DFT results

Q: What does r2SCAN+rVV10 give for monoclinic Li2PbThSe4 [P2/m]?
A: The electron mass (along [101]) is 0.60 m_e, the electron mass (along b) is 0.65 m_e and the electron mass (at 3° from [10−1]) is 7.1 m_e.

Task: estimate the r2SCAN+U result for rhombohedral RbBe2UCl8 [R-3].
Answer: electron mass (in the ab plane) 44 m_e

Task: estimate the r2SCAN+rVV10 result for CrWO6 [C2/m].
Answer: energy of formation -1.9 eV per atom

Q: What does r2SCAN meta-GGA give for cubic CuTa4S8 [F-43m]?
A: The states at Fermi level with spin-orbit coupling is 0.52 per eV per atom and the cohesive energy with spin-orbit coupling is 5.50 eV/atom.

Q: What does r2SCAN meta-GGA give for orthorhombic Y3Ta3OsIr4PtSb6 [Pmm2]?
A: The shear modulus is 69 GPa and the Young's modulus is 180 GPa.

Q: What does DFT (PBEsol) give for monoclinic MnSbO2I [P2_1/m] (remark: not the ground state)?
A: The mean distance from the Mn site to its 4 nearest neighbours is 2.144 Å.

Q: What does r2SCAN meta-GGA give for tetragonal Ba3PbCl4F4 [P4mm]?
A: The density is 5.10 g/cm³, the energy above competing phases is 5 meV/atom and the cohesive energy is 4.68 eV/atom.

Q: What does DFT (PBEsol) give for tetragonal InGaAlBP4 [I-4] (remark: doubtful)?
A: The static permittivity is 13.

Task: estimate the r2SCAN meta-GGA result for monoclinic Ca2Pd2Sn [C2/c].
Answer: interband ε2 (0.5 eV) 53, interband ε2 (0.75 eV) 25, interband ε2 (1 eV) 24, interband ε2 (1.25 eV) 22, interband ε2 (1.5 eV) 21 and interband ε2 (2 eV) 15

Q: What does r2SCAN meta-GGA give for tetragonal CeCuAl3 [I4mm]?
A: The largest spin moment within a sphere is 0.90 μB.
As measured, CeCuAl3 (I4mm) has an ordered moment of 0.28 μB (for Ce, the largest in an amplitude-modulated structure, below 2.7 K, by neutron diffraction, on a single crystal).

Q: What does HSE06 hybrid DFT give for a Mg dopant on a Ge site (MgGe) in alpha-quartz GeO2?
A: The transition level above valence band (-1/-2) is 2.83 eV and the transition level below conduction band (-1/-2) is 2.64 eV.

Task: estimate the r2SCAN meta-GGA result for RhF4 [Fdd2] (at 300 K).
Answer: frequency below which heat is carried in 100 nm grains (50%) 57 cm-1 and frequency below which heat is carried in 100 nm grains (90%) 137 cm-1

Q: What does r2SCAN meta-GGA give for Ba2PtRhO6 [C2/m]?
A: The computed whole band gap of the insulating spin is 1.04 eV.

Task: estimate the r2SCAN meta-GGA result for orthorhombic CaInGa3 [Pmn2_1].
Answer: states at the Fermi level per eV per atom of its element (Ca 3d) 0.12, states at the Fermi level per eV per atom of its element (In 5s) 0.018, states at the Fermi level per eV per atom of its element (In 5p) 0.17, states at the Fermi level per eV per atom of its element (Ga 4s) 0.047 and states at the Fermi level per eV per atom of its element (Ga 4p) 0.16

Task: estimate the PBEsol+DMFT at 600 K with no U on the anions result for trigonal Mn4Ta2O9 [P-3c1].
Answer: photon energy at which an insulator's absorption reaches 5 per μm by DMFT 3.2 eV, absorption coefficient at 633 nm by DMFT 0.0 per μm, reflectance at 633 nm by DMFT 15 %, gap of the paramagnet in DMFT's optics 2.8 eV and solar absorptance of an insulator's 200 nm film by DMFT 5 %
When Mn4Ta2O9 (P-3c1) is measured, the band gap is 3.5 eV (powder, UV-vis diffuse reflectance).

Q: What does r2SCAN+DMFT at 600 K with a fixed double counting give for gamma-Ti3O5?
A: The magnetic ions' share of the states at the poorer edge of the gap by DMFT, taken as 0 if there is no gap or a wide band sets it is 0.00 %.

Task: estimate the r2SCAN+rVV10 with HSE06 band edges result for interstitial H in Cs2O2 [Immm] (remark: further charges may be stable).
Answer: zero phonon line (electron capture at charge 0) 2.14 eV, relaxation energy (electron capture at charge 0) 0.86 eV, mean phonon energy (electron capture at charge 0) 86 meV, classical barrier to nonradiative capture (electron capture at charge 0) 0.48 eV, emission peak if radiative (electron capture at charge 0) 1.28 eV and emission width at 300 K (electron capture at charge 0) 0.66 eV

Q: What does r2SCAN meta-GGA give for monoclinic Y6As2P3Se [C2/m]?
A: The band centre from the Fermi level (filled shells, P 3p) is -3.00 eV, the electrons per atom (filled shells, Se 4p) is 4.7 and the band centre from the Fermi level (filled shells, Se 4p) is -4.50 eV.

Q: What does r2SCAN meta-GGA give for rhombohedral Ba2MgAg6Ga [R-3m]?
A: The states at the Fermi level is 0.48 per eV per atom.

Q: What does r2SCAN meta-GGA give for tetragonal ZrTiPd [P4/nmm] ((001) biaxial strain, ε∥ = +1.6%, ε⊥ = 0)?
A: The mean distance to the nearest neighbour is 2.815 Å, the shortest distance from Zr to its first shell of neighbours is 2.946 Å and the longest distance from Zr to its first shell of neighbours is 3.362 Å.

Q: What does DFT (PBEsol) give for monoclinic Fe2TeSeS2 [Pm] ((100)-plane biaxial strain: +1%)?
A: The volume is 16 Å³ per atom.

Q: What does SevenNet-l3i5 (machine-learned potential) give for MoCo2Au2 [P-3m1]?
A: The lowest optical phonon at the zone centre (negative if imaginary) is -65.58 cm⁻¹.

Task: estimate the r2SCAN+U result for NaMoO(P2O7) [P212121].
Answer: bulk over shear modulus 1.40, longitudinal sound speed 4.45 km/s, transverse sound speed 2.69 km/s, mean sound speed 2.98 km/s, Debye temperature 377 K and minimum lattice thermal conductivity 0.99 W/(m K)

Q: What does r2SCAN meta-GGA give for orthorhombic MgZn2O3 [Immm]?
A: The electron density of states mass is 0.27 m_e, the effective density of conduction states at 300 K is 3.5e+18 per cm³, the hole mass is 1.3 m_e, the hole density of states mass is 3.8 m_e, the effective density of valence states at 300 K is 1.9e+20 per cm³ and the distance to the next valence band is 0.15 eV.